V₂ZrH₃ (space group R3̄m), compare: mixture / PBEsol / volume in PBEsol 9.39 Å³ per atom / formation energy in PBEsol -0.375 eV per atom
ErOs3B2 (space group P6/mmm), compare: mixture / PBEsol (remark: 4f levels left out) / volume in PBEsol 13.03 Å³ per atom / formation energy in PBEsol -0.342 eV per atom
half-Heusler SnCuMg, compare: mixture / PBEsol / volume in PBEsol 19.42 Å³ per atom / formation energy in PBEsol -0.191 eV per atom [expt.: volume 20.09 Å³/atom (diffraction)]
La₂CsI₅ (space group I4/mcm), compare: mixture / PBEsol / volume in PBEsol 38.42 Å³ per atom / formation energy in PBEsol -1.435 eV per atom